We ran r2SCAN on CoRh3Pt12 [P4/mmm] and found that its average partial charge on cobalt by Bader partitioning is 0.78 e, its average partial charge on rhodium by Bader partitioning is 0.28 e and its average partial charge on platinum by Bader partitioning is -0.13 e.

When CuZn₅ [R32] is calculated with r2SCAN (remark: without LO-TO splitting), the ω_max(Γ) is 234 1/cm.

When TbH₃ [Pm3̄n] is calculated with HSE06 (remark: 4f levels left out), the calculated Eg (direct) is 1.51 eV.

We ran r2SCAN shifted to the HSE06 gap on LaBi2O4At [P4/mmm] and found that its n⊥c (λ = 589 nm) is 2.85 and its c-axis refractive index at 589 nm is 2.61.

When Cl on O's site in tetragonal zircon BiVO4 [I41/amd] is calculated with r2SCAN with HSE06 band edges (remark: further charges may be stable), the emission linewidth at 300 K for hole capture by the 0 charge state is 0.63 eV.

When MnSb₂ [I4/mcm] is calculated with r2SCAN+rVV10, the net magnetization is 1.11 Bohr magnetons per atom.

We ran r2SCAN on ordered Hf₁.₅Ti₀.₅Zn [P4mm] and found that its Vzz(Ti) is 0.27 ×10²¹ V/m², its η of the EFG at Ti is 0.00, its abs(CQ) for Ti is 1.63 MHz and its highest NQR transition frequency for Ti is 0.349 MHz.

We ran r2SCAN+rVV10 with HSE06 band edges on phosphorus at the sulfur position in 1T-ZrS₂ and found that its E(−/3+) - E_VBM is 1.00 eV and its E_CBM - E(−/3+) is 0.67 eV.

When substitutional aluminum neighboring a carbon interstitial in C [Fd3̄m] is calculated with HSE06 (remark: Al_C–C_i(+2) has rearranged away from the named sites), the E(0/2+) - E_VBM is 1.19 eV and the E_CBM - E(0/2+) is 4.12 eV.

When V₁₂Cu₃Ga₄AlN₄ [P1] is calculated with r2SCAN, the ρ_calc is 7.01 g/cc, the energy above the lowest-energy combination of other phases is 13 meV per atom, the E_coh is 4.96 eV atom⁻¹ and the density of states at the Fermi level is 0.46 per eV per atom.

We ran r2SCAN on Pr₅Si₄ [P4₁2₁2] and found that its volume is 27.1 A^3/atom. In experiments on it, the volume is 25.97 Å³/atom (diffraction).

We ran r2SCAN+DMFT at 600 K with a fixed double counting, paramagnetic on Zr₄CoPd₄Pb₄ [P4̄3m] (double counting: fixed, bands: r2scan, kelvin: 600) and found that its Eg (DMFT, paramagnetic) is 0.0 eV.

When La₆CuSe₅ [C2/m] is calculated with r2SCAN+rVV10, the Im ε_inter at ħω = 3 eV is 4.8 and the Im ε_inter at ħω = 5 eV is 6.4.

We ran r2SCAN on Nb₅Al₂Sb [I4/mcm] and found that its DOS(EF) (with SOC) is 0.28 per eV per atom.

We ran r2SCAN+rVV10 with HSE06 band edges on CuZn (110) deposited on La-terminated La₂SiO₅ (010) and found that its φBn is 2.25 eV.

We ran r2SCAN on Sc3CNS [P-3m1] and found that its volume is 13.9 A^3/atom.

When VRuPtAu [Pmmm] (+3% biaxial strain in the (100) plane) is calculated with r2SCAN (remark: doubtful), the calculated bandgap is 0.00 eV.

When MgNi₇As₂ [I4/mmm] is calculated with r2SCAN, the mean Bader basin volume V_Bader of Mg is 4.9 Å³, the mean Bader basin volume V_Bader of Ni is 13.0 Å³ and the mean Bader basin volume V_Bader of As is 15.0 Å³.

We ran r2SCAN on Ce₄NpO₁₀ [I4/mmm] and found that its magnitude of the Np spin magnetic moment with spin-orbit coupling is 2.44 μ_B and its net spin moment with SOC is 2.84 μB per formula unit.

We ran r2SCAN on AgMgGaF₆ [P3̄1c] (at 300 K) and found that its lattice thermal conductivity along the a axis within a single 100 nm grain is 2.1 W/mK, its lattice thermal conductivity along the b axis within a single 100 nm grain is 2.1 W/mK and its lattice contribution to the thermal conductivity along c within one grain of size 100 nm is 0.95 W/mK.

We ran r2SCAN on Sr₇Sn(BO₃)₆ [R3̄] and found that its mean onsite force constant of the strontium atoms is 115 N/m, its mean onsite force constant of the tin atoms is 451 N/m, its mean onsite force constant of the boron atoms is 618 N/m and its mean onsite force constant of the oxygen atoms is 303 N/m.

We ran r2SCAN on Ba7Sr4Ca [C2/m] and found that its Ba 5d partial density of states at the Fermi level per eV per Ba atom is 0.91, its Sr 4d partial density of states at the Fermi level per eV per Sr atom is 0.59 and its Ca 3d partial density of states at the Fermi level per eV per Ca atom is 0.34.

We ran HSE06+SOC on positive charge carriers (holes) in LiBaAlF₆ [P2₁/c] (remark: The holes are so heavy that they may hop rather than move in bands, which the calculation assumes) and found that its thermoelectric power at 300 K and a carrier density of 1e+18 cm⁻³ is 844 μV K⁻¹, its thermoelectric power at 300 K and a carrier density of 1e+19 cm⁻³ is 646 μV K⁻¹, its thermoelectric power at 300 K and a carrier density of 1e+20 cm⁻³ is 447 μV K⁻¹ and its thermoelectric power at 300 K and a carrier density of 1e+21 cm⁻³ is 249 μV K⁻¹.

We ran r2SCAN+rVV10 on Ba₂NiRhBi₄ [Amm2] and found that its optical dielectric constant (real part, 633 nm) is -1.4 and its imaginary part of the relative permittivity at 633 nm is 15.

When RbKAgAs [P2₁/m] is calculated with r2SCAN+rVV10, the electron effective mass along b is 0.21 mₑ, the electron effective mass along an axis tilted 16 degrees from [101̄] is 0.65 mₑ and the electron effective mass along an axis tilted 12 degrees from [101] is 1.1 mₑ.

We ran r2SCAN+rVV10 on F-43m AlAs(110) on P42/mnm GeO2(110) and found that its work per unit area to separate the interface into two free surfaces is 0.847 J m⁻², its minimum interfacial distance is 1.82 Å and its dipole-induced potential shift at the interface is -1.55 eV.

When K₃Y₂BiO₆ [C2/m] is calculated with r2SCAN, the hull distance is 25 meV per atom, the E_coh is 4.99 eV atom⁻¹, the ρ_calc is 5.05 g/cc and the formation energy per atom including spin-orbit coupling is -2.445 eV atom⁻¹.

We ran r2SCAN+SOC on positive charge carriers (holes) in Bi₂Sn₃Te₂S₄ [R3̄m] (remark: The undoped crystal's own electrons and holes change the coefficient by 10 μV/K or more up to 10¹⁹ per cm³ at 300 K, up to 10²⁰ at 600 K and up to 10²⁰ at 900 K, and the second set's often at heavier doping and lower temperature too. Those values hang on the gap, and on giving electrons and holes the same relaxation time. r2SCAN usually makes a gap too narrow. HSE06 gives these bands a gap of 0.12 eV) and found that its thermoelectric power at 900 K and a carrier density of 1e+18 cm⁻³ is 33 μV K⁻¹, its thermoelectric power at 900 K and a carrier density of 1e+19 cm⁻³ is 50 μV K⁻¹, its thermoelectric power at 900 K and a carrier density of 1e+20 cm⁻³ is 149 μV K⁻¹ and its thermoelectric power at 900 K and a carrier density of 1e+21 cm⁻³ is 82 μV K⁻¹.

We ran r2SCAN+U on MgMn4O8 [C2/m] and found that its shortest Mn–O distance is 1.87 Å and its shortest Mg–O distance is 1.95 Å.

When AgNpSbS₄ [Imma] is calculated with r2SCAN+rVV10, the effective hole mass along the crystallographic c axis is 0.36 mₑ, the hole eff. mass (b direction) is 0.49 mₑ and the hole eff. mass (a direction) is 0.66 mₑ.

We ran PET-OMAD-S (machine-learned potential) on LiPtAl₂ [Fm3̄m] and found that its formation energy from the elements is -0.82 eV atom⁻¹.

We ran HISS on Pd₁₇PtTe₁₂ [Amm2] and found that its density of states within about 0.4 eV of the Fermi energy is 0.409 states/eV per atom.